Calculated properties

Compound; Space group; Case; Method; Remark; Result; measured
PuIBrCl; Imm2, orthorhombic; -; r2SCAN+rVV10; -; electron band mass 6.20 m₀; -
BaAlF5; P21/c; interstitial F; DFT-HSE06; -; "(+1/0) thermodynamic transition level above the valence band edge 0.75 eV; (+1/0) thermodynamic transition level below the conduction band edge 8.92 eV; (0/−1) thermodynamic transition level above the valence band edge 2.70 eV; (0/−1) thermodynamic transition level below the conduction band edge 6.97 eV"; -
Mn₆Ge₂P; P-62m, hexagonal; neutral manganese antisite on the germanium site, supercell size: 27 atoms, reference: pure elements; r2SCAN+rVV10; doubtful: it includes the strain energy of another functional's geometry; E_form 2.5 eV; -
YLu2F3Br6; C2/m; +0.5% uniaxial strain along [001]; PET-OMAD-S+D3(BJ) (machine-learned potential); without LO-TO splitting; top zone-centre optical mode 481 1/cm; -
Tl₂CaUSe₄ (thallium calcium uranium selenide); P2/m, monoclinic; -; r2SCAN+rVV10; -; "calculated minimum direct band gap 0.60 eV; calculated Eg^SOC 0.23 eV"; -
ordered MoSe₀.₅S₁.₅; P3m1, trigonal; -; DFT-HSE06; -; calculated electronic band gap 1.2 eV; MoSe0.5S1.5 (alloy, P63/mmc): optical gap = 1.79 eV (1 layer, photoluminescence)
BaPaNbO₆ (barium protactinium niobium oxide); P-31c, trigonal; -; DFT-r2SCAN; -; "EFG Vzz (Ba) -2.45 ×10²¹ V/m²; asymmetry parameter η of the Ba EFG tensor 0.00; Ba quadrupolar coupling constant CQ (absolute value) 14.0 MHz; highest nuclear quadrupole resonance frequency of barium 6.98 MHz; EFG Vzz (Pa) 39.4 ×10²¹ V/m²; asymmetry parameter η of the Pa EFG tensor 0.00"; -
HfGeO₄ (hafnium germanate); I4₁/a, tetragonal; -; DFT-PBEsol; -; "elastic stiffness constant C44 80.82 GPa; highest zone-center phonon frequency of the computed cell 772.5 1/cm; ν (Hill average) 0.315; longitudinal sound velocity vl (polycrystalline) 6.567 km/s; polycrystalline transverse sound velocity 3.412 km/s; Debye temperature from elastic constants 524.2 K"; -
intermetallic TiFeCuAl; F-43m, cubic; -; r2SCAN with spin–orbit coupling; -; magnetocrystalline anisotropy energy per unit volume -0.13 MJ/m³; -
Rb6CrP4; P63mc; -; r2SCAN+rVV10; -; heat of formation -0.4 eV/atom; -
AgCuBr₄ (silver copper bromide); C2/c, monoclinic; -; DFT-HSE06; -; calculated electronic band gap 1.0 eV; -
CsVI₃ (cesium vanadium iodide); P6₃/mmc, hexagonal; -; r2SCAN+U+rVV10; -; "phonon contribution to the Helmholtz free energy (T = 50 K) 14 meV/atom; phonon contribution to the Helmholtz free energy (T = 100 K) 4 meV/atom; phonon contribution to the Helmholtz free energy (T = 200 K) -31 meV/atom; phonon contribution to the Helmholtz free energy (T = 298 K) -79 meV/atom; phonon contribution to the Helmholtz free energy (T = 600 K) -268 meV/atom; phonon contribution to the Helmholtz free energy (T = 1000 K) -579 meV/atom"; -
Y4HfZrN6; C2/m; -3.6% biaxial strain in the (001) plane; PET-MAD-S 1.6 (machine-learned potential); -; "energy relative to the unstrained structure 45.33 meV/atom; average in-plane normal stress (+ tensile, − compressive) -15.53 GPa"; -
Sr₃₂V₇MoN₃₂ (strontium vanadium molybdenum nitride); P1, triclinic; -; DFT-r2SCAN; -; "largest atom-resolved magnetic moment 0.03 μB; magnetization 0.01 T"; -
amorphous Si52Sr40Mg8 oxide; -; -; DFT-r2SCAN; a learned potential made the glass; dielectric constant κ (static) 8.348; -
SnGeMoO6; P42nm; -; DFT-r2SCAN; -; "largest magnetic moment from the spin density integrated over an atomic sphere 1.06 μB; stabilization energy of the best altermagnetic state over the best competing magnetic state -6.0 meV per magnetic atom"; -
AgPdO₃ (silver palladium oxide); Cmmm, orthorhombic; -; DFT-r2SCAN; -; "elastic constant C11 292 GPa; elastic constant C12 149 GPa; elastic constant C13 115 GPa; elastic constant C22 278 GPa; elastic constant C23 136 GPa; elastic constant C33 239 GPa"; -
SrZr(PO₄)₂; P-1, triclinic; lithium-for-strontium substitution; r2SCAN with HSE06 band edges; further charges may be stable; emission FWHM at 300 K for electron capture in charge state 0 0.86 eV; -
ScNiRuZn; F-43m; -; DFT-r2SCAN; -; "plasma frequency 5.05 eV; Fermi velocity vF (rms) 4.65 ×10⁵ m/s; product of electrical resistivity ρ and carrier mean free path λ 9.22 ×10⁻¹⁶ Ω m²"; -
Ag₃AuHg₂O₈ (silver gold mercury oxide); P-1, triclinic; uniaxially strained by +1% along [100]; DFT-HSE06; -; "unit-cell parameter a 6.043 Å; unit cell dimension b 5.977 Å; lattice parameter c 6.555 Å; theoretical density 9.601 g cm⁻³; average distance from each atom to its closest neighbor 2.049 Å; distance from mercury to the closest atom in its first coordination shell 2.453 Å"; -
alpha-quartz GeO2; P3121; O vacancy; DFT-HSE06; -; "net magnetic moment of the defect with charge +2 0 μB; net magnetic moment of the defect with charge 0 0 μB"; -
NiAsP; Pmn2₁, orthorhombic; -; DFT-r2SCAN; -; heat of formation -0.3 eV/atom; -
Nd₅Tc₂O₁₂ (neodymium technetium oxide); C2/m, monoclinic; -; DFT-r2SCAN; -; energy separation to the next valence band of the same spin 0.00 eV; -
intermetallic BaRhZn₂In; P4/mmm, tetragonal; -; DFT-r2SCAN; -; "shear modulus 27.7 GPa; tensile modulus 73.0 GPa; Poisson ratio (ν) 0.31; theoretical density 6.54 g cm⁻³; modulus of hydrostatic compression 65.4 GPa; A^U 6.8"; -
cubic Laves phase PuRu₂; -; -; DFT-r2SCAN; -; "first-neighbor distance r(Ru–Ru) 2.66 Å; nearest-neighbour Pu–Ru distance 3.12 Å"; -
AgCuF₃ (silver copper fluoride); Imma, orthorhombic; -; DFT-r2SCAN; -; calculated band gap of the insulating spin channel 1.92 eV; -
LaRh₂B₂ (lanthanum rhodium boride); I4/mmm, tetragonal; (1 0 3) surface; DFT-PBEsol; -; work function 3.8 eV; -
intermetallic Pt₅Au; P4/mmm, tetragonal; -1.2% biaxial strain parallel to (001); BEEF-vdW; doubtful; energy relative to the unstrained structure 2.394 meV/atom; -
LaIn(PO₄)₂; P-3, trigonal; -; DFT-r2SCAN; -; heat of formation -2.7 eV/atom; -
NiFeGaO4; P4122; -; r2SCAN+U and HSE06; -; maximum polar-mode LO frequency ωLO 716 1/cm; -
intermetallic Sr₂Sn; Pnma, orthorhombic; sodium-for-strontium substitution, 4c site (0.15, 0.25, 0.57); r2SCAN with HSE06 band edges; -; "(0/−1) thermodynamic transition level above the valence band edge 0.01 eV; (0/−1) thermodynamic transition level below the conduction band edge 0.58 eV"; -
Na₂NpPuN₄ (sodium neptunium plutonium nitride); P2/m, monoclinic; T = 300 K; DFT-r2SCAN; -; "κL along a 3.2 W/mK; κph ∥ b 8.7 W/mK; lattice thermal conductivity κl in the c direction 7.3 W/mK"; -